DD-r2SCANH with spin-orbit coupling predicts that B5S4Se (space group C2/m, #12) has a calculated band gap of 3.64 eV.
PBE gives AlCsF6Zn (space group Imma, #74) a calculated band gap of 5.00 eV.
r2SCAN+rVV10 gives GeMnNi (space group P4/nmm, #129) a volumetric mass density of 7.83 g/cc, an E_coh of 4.45 eV atom⁻¹ and a total DOS at the Fermi energy of 0.27 per eV per atom.
r2SCAN gives Ga2Mg2N4Sr (space group Cm, #8) (remark: without LO-TO splitting) a highest phonon wavenumber at q = 0 (without LO–TO splitting) of 724 cm^-1.
GW (G0W0@PBE) predicts that rock-salt rubidium fluoride (pressurized to 3 GPa) has a calculated band gap of 9.30 eV. In the lab, RbF (Fm-3m) at ambient pressure shows a band gap of 10.3 eV.
r2SCAN+D4 predicts that 2H-SiC (space group P63mc) has a V/N of 10.3 Å3/atom. Experimentally, it has a volume of 10.34 Å³/atom (diffraction).
r2SCAN predicts that SrTiN2 (space group P4/nmm) has a volumetric mass density of 4.65 g/cc.
r2SCAN+U gives CaMn2O8Sr3 (space group P4mm, #99) a formation energy from the elements of -2.74 eV atom⁻¹.
HSE06 predicts that cubic perovskite Cl3CsHg has a calculated band gap of 0.50 eV.
PBEsol gives GaN: the GaN(10−10) surface with 1 Mg and 1 O added, structure 7d8cf4 a relative energy (starting structure = 0) of -0.15 eV.
GFN1-xTB (tight binding) predicts that AsB3N2 (space group I-4m2, #119) (biaxially strained by +1.6% in the (001) plane, cell otherwise fixed) has a calculated direct band gap of 3.357 eV.
PBEsol predicts that half-Heusler HfNiSn (space group F-43m) (at 4 GPa) has a lowest optical-branch frequency at the BZ center (negative for an imaginary mode) of 181.3 cm^-1, a Tr(κ_L)/3 at 300 K of 21.45 W/m·K and a lattice thermal conductivity (κ_xx + κ_yy + κ_zz)/3 at 300 K with one isotope per element of 22.28 W/m·K. Experimentally, HfNiSn (F-43m) at ambient pressure has a thermal conductivity of 12 W/(m K) (300 K).